YSc [Pnma]
functional: DFT-r2SCAN
plasma frequency: 2.67 eV
rms Fermi velocity: 3.03 ×10⁵ m/s
resistivity times mean free path: 21.8 ×10⁻¹⁶ Ω m²
lowest plasma frequency: 2.29 eV
highest plasma frequency: 3.30 eV
resistivity times mean free path along best axis: 14.5 ×10⁻¹⁶ Ω m²

Co3RhAs4 [Pm]
functional: DFT-r2SCAN
field gradient Vzz (Rh): -2.28 ×10²¹ V/m²
field gradient's asymmetry (Rh): 0.95

Sb3AsS3 [P2_1/m]
functional: DFT-PBEsol
volume: 25.3 Å³ per atom

Sc7Ti22TaW3N33 [Cm]
functional: DFT-r2SCAN
density: 6.50 g/cm³

K3Na2SnP3 [Cmce], Ni_Sn defect, at the defect's most favorable μ limit
functional: r2SCAN+rVV10 with HSE06 band edges
formation energy with Fermi level at valence band top (charge -3): 7.04 eV

Ni2PdSi [Cmcm]
functional: DFT-r2SCAN
colour CIELAB (L*): 79
colour CIELAB (a*): 2
colour CIELAB (b*): 6
colour CIELAB (C*): 6

Ba2Bi2NiTe2O12 [R-3]
functional: DFT-r2SCAN
largest spin moment on one atom: 1.691 μB

rock-salt KCl [Fm-3m]
functional: DFT-PBEsol
theoretical band gap: 5.10 eV
measured: band gap 8.4 eV (rocksalt)

ErBiSe3 [P2_1/m]
functional: DFT-r2SCAN
Frohlich mass (hole): 0.74 m_e
Frohlich mass (electron): 0.79 m_e

SiSe [Imma]
functional: r2SCAN+rVV10
energy above hull: 66 meV/atom
cohesive energy: 4.07 eV/atom
density: 3.38 g/cm³

MoCoB [Pnma]
functional: DFT-r2SCAN
rms displacement at 298 K (B, a): 0.067 Å
rms displacement at 298 K (B, b): 0.061 Å
rms displacement at 298 K (B, c): 0.069 Å

C14 Laves phase ErOs2(0001) surface, Er-terminated, with 3 Os beneath
functional: DFT-r2SCAN
work function: 1.98 eV

LaFBrI [R3m], Te_I defect, on 1 of 7 sublattice sites
functional: r2SCAN+D4
substitution energy: 2.61 eV

CaLaAl3O7 [P2_1]
functional: DFT-r2SCAN
elastic constant (C11): 198 GPa
elastic constant (C12): 70.5 GPa
elastic constant (C13): 70.9 GPa
elastic constant (C22): 209 GPa
elastic constant (C23): 90.8 GPa
elastic constant (C33): 205 GPa

TiRuRhAl [F-43m]
functional: DFT (LDA)
lowest optical phonon at the zone centre (negative if imaginary): 240.4 cm⁻¹

Pd4Ag3Bi [I4/mmm]
functional: DFT-r2SCAN
interband ε2 (3 eV): 8.7
interband ε2 (5 eV): 6.3

Fe2Ni5Pd5 [C2/m]
functional: DFT-r2SCAN
electrons per atom (filled shells, Fe 3d): 6.5
band centre from the Fermi level (filled shells, Fe 3d): -3.71 eV
electrons per atom (filled shells, Ni 3d): 8.8
band centre from the Fermi level (filled shells, Ni 3d): -1.98 eV
electrons per atom (filled shells, Pd 4d): 9.3
band centre from the Fermi level (filled shells, Pd 4d): -3.36 eV

Sm2Ru3Sn5 [I-43m]
functional: DFT-r2SCAN
site moments without 4f moments (Ru): 0.09 μB

ordered Mg0.2Cd0.8Se0.4Te0.6(11-20) surface [R3m], 8.9 Å thin film
functional: BEEF-vdW
remark: doubtful: it includes the strain energy of another functional's geometry
surface energy: 0.27 J/m²

Cu2MgSiSeS3 [Cm], Cu vacancy
functional: r2SCAN with HSE06 band edges
transition level above valence band (0/-1): 0.17 eV
transition level below conduction band (0/-1): 2.52 eV

AgInO2 (01-12) (R-3m) with a HfN (100) (Fm-3m) overlayer
functional: r2SCAN+rVV10 with HSE06 band edges
remark: this method failed a lab check: a barrier's change between two metals on one substrate
electron barrier: -0.349 eV
hole barrier: 1.97 eV

La3RhGe2 [Pnma]
functional: DFT-r2SCAN
formation energy: -0.96 eV per atom

In0.5625Al0.375Ga0.0625As/InP heterojunction grown on InP(001)
functional: HSE06 + SOC
electron barrier from the first layer into the second: -0.044 eV
hole barrier from the first layer into the second: 0.257 eV
theoretical first layer's gap: 1.172 eV
theoretical second layer's gap: 1.384 eV

barite (BaSO4), (210) surface, O-terminated, with O and BaSO2 beneath
functional: DFT-r2SCAN
outer atoms move out from slab middle (O): 0.08 Å

Nb2AlC MAX phase
functional: DFT-r2SCAN
permittivity at 633 nm (ε1): 3.6
permittivity at 633 nm (ε2): 17

Fd-3m ZnGa2O4(100) on P42/ncm AuI(001)
functional: r2SCAN+rVV10
shortest distance across: 3.12 Å

ordered Cd0.8Hg0.2Te0.4Se0.6 [Cm], (100)-plane biaxial strain: +3%
functional: DFT-PBEsol
energy relative to the unstrained cell: 11.81 meV/atom
mean in-plane stress, positive in tension: 2.134 GPa

vasilite (Pd16S7)
functional: DFT-r2SCAN
volume: 15.8 Å³ per atom
measured: volume 15.48 Å³/atom (diffraction)

Sr3LaBi3 [R3c]
functional: DFT-HSE06
theoretical least direct gap: 1.06 eV

Cu2ZnSiS4 [Pmn2_1]
functional: r2SCAN + SOC
undoped conductivity over relaxation time (900 K): 8.9e-05 ×10¹⁸ per Ω m s

Cu2MgSnSe4 [P-42m]
functional: r2SCAN + SOC
remark: The undoped crystal's own electrons and holes change the coefficient by 10 μV/K or more up to 10²⁰ per cm³ at 300 K, up to 10²¹ at 600 K and up to 10²¹ at 900 K, and the second set's often at heavier doping and lower temperature too. Those values, of which some even have their sign reversed, hang on the overlap, and on giving electrons and holes the same relaxation time. r2SCAN can close a real gap. HSE06 gives these bands a gap of 0.40 eV
undoped Seebeck coefficient (a, 300 K): 7 μV/K
undoped Seebeck coefficient (a, 600 K): 1 μV/K
undoped Seebeck coefficient (a, 900 K): -4 μV/K
undoped Seebeck coefficient (c, 300 K): 6 μV/K
undoped Seebeck coefficient (c, 600 K): -10 μV/K
undoped Seebeck coefficient (c, 900 K): -27 μV/K

PtAu3 [R-3m]
functional: DFT-r2SCAN
unscreened plasma energy of free electrons: 7.27 eV
least unscreened plasma energy over polarisations: 6.76 eV
plasmonic quality −ε1/ε2 at 633 nm: 0.65
sunlight absorbed by an opaque piece: 28 %
daylight through a 10 nm film: 31 %
mean interband ε2 from 800 to 2500 nm: 28